Simulation summary

compound & space group & system & method & result & lab value \\
\hline
WFePb2O6 & No. 62 & - & r2SCAN+U+rVV10 & volume 13.2 Å³/atom & - \\
rock-salt SnSb & - & - & PET-OMat-S (machine-learned potential) & volume 29.5 Å³/atom & volume 28.79 Å³/atom (diffraction) \\
PdNiTe & No. 62 & - & r2SCAN & density 9.74 g/cm3; cohesive energy of the solid 3.91 eV atom⁻¹; density of states at the Fermi level 0.49 per eV per atom & - \\
IrLi4H3 & No. 187 & - & r2SCAN & density 5.16 g/cm3; density of states at the Fermi level 0.164 per eV per atom & - \\
CdBaTe2 & No. 62 & - & r2SCAN+rVV10 & density 5.70 g/cm3; energy above the convex hull of competing phases 42 meV atom⁻¹; cohesive energy of the solid 3.42 eV atom⁻¹ & - \\
HfMoC & R3m & - & PBEsol & ρ × λ parallel to the c axis 12.07 10⁻¹⁶ Ω m² & - \\
BaIn2P & P4/nmm & - & r2SCAN & density 5.17 g/cm3; energy above the convex hull of competing phases 86 meV atom⁻¹; cohesive energy of the solid 3.23 eV atom⁻¹; density of states at the Fermi level 0.31 per eV per atom & - \\
ZnCsSb & No. 187 & - & AFQMC on the volume (against r2SCAN+rVV10) & relative change in cell volume on going from DFT to auxiliary-field QMC 0.1 % & - \\
CaIn2P2 & P63/mmc & - & r2SCAN & electronic part of the relative permittivity (εel) 10.11 & - \\
Rh2LaSi2 & No. 139 & constrained to the LaCu2Si2 lattice & PBEsol & ρ × λ parallel to the c axis 11.96 10⁻¹⁶ Ω m² & - \\
HfTe & No. 129 & wavelength: 633, thickness: 10 & r2SCAN+D4 & metric chroma (C*) 2; fraction of incident solar radiation absorbed by a flat surface 58 %; T_vis (10 nm film) 28 %; bandwidth of hyperbolic dispersion 0.00 eV & - \\
Li3Si & Pm-3m & - & AM05 & formation enthalpy -0.06 eV atom⁻¹ & - \\
BiAuSe2 & P-3m1 & - & HSE06 & calculated band-gap energy 0.34 eV & - \\
CdIn2S4 & Fd-3m & - & MS2 & volume 23.1 Å³/atom & volume 22.48 Å³/atom (diffraction) \\
Cu3TlO2 & No. 164 & - & HSE06 & magnetic moment per atom 0.00 μB per atom & - \\
Au5RbCs4 & No. 87 & - & PBE & magnetic moment per atom 0.00 μB per atom & - \\
GeSi2 & No. 119 & - & HSE06@PBE & calculated smallest direct gap 1.130 eV & - \\
RuAu & P-6m2 & - & r2SCAN & min. optical phonon freq. at Γ (imag. as negative) 95.13 1/cm & - \\
FeP2O7 & P21 & - & r2SCAN & maximum on-site magnetic moment 3.30 Bohr magnetons; magnetic polarization J 0.38 T; magnetic energy difference ΔE = E_other − EFM (lowest-energy other order) 10 meV per magnetic atom & - \\
Cs2PtCl3F3 & R3m & - & r2SCAN+rVV10 & volume 25.8 Å³/atom & - \\
HfLuO3F & No. 4 & - & HSE06 & calculated minimum direct energy gap 6.27 eV; density 9.75 g/cm3; energy above the convex hull of competing phases 62 meV atom⁻¹ & - \\
fergusonite LaNbO4 & C2/c & - & PET-MAD-S 1.6+D3(BJ) (machine-learned potential) & volume 13.7 Å³/atom & volume 13.85 Å³/atom (diffraction) \\
BN & No. 216 & -3% (110) biaxial strain & PBE & calculated band-gap energy 4.09 eV & unstrained BN (zincblende, F-43m): band gap 6.2 eV (298 K) \\
KBiO2 & R-3m & - & r2SCAN+rVV10 & magnetic moment per atom 0.00 μB per atom & - \\
TiSe2 & - & 2D slab, parallel-stacked bilayer with Se directly above non-interfacial Se & SCAN & density of states within about 0.2 eV of the Fermi energy 0.223 states/eV per atom & - \\
HfZrPb2O6 & No. 123 & constrained to the Pb2ZrTiO6 lattice & AM05 & average electron effective mass 0.26 m_0 & - \\
B1 SrO & - & +1.5% (001) biaxial strain & PBEsol & average electron effective mass 0.51 m_0 & unstrained SrO (Fm-3m): electron mass 0.77 m_e (polaron, Hall mobility) \\
AgNa4Cl5 & No. 71 & uniaxial strain ε = -1.5% along [010] & GLLB-SC & average electron effective mass 0.64 m_0 & - \\
Ga3Li3Se4S2 & No. 5 & - & PBE & formation enthalpy -0.95 eV atom⁻¹ & - \\
MgPuO2(OH)4·2H2O & No. 2 & - & HSE06 & volume 8.4 Å³/atom & - \\
(0001) TiKO2 surface & No. 166 & a different cut & PBE & surface energy per unit area 1.02 J m⁻² & - \\
Hf2Bi & I4/mmm & - & rev-vdW-DF2 & magnetic moment per atom 0.00 μB per atom & - \\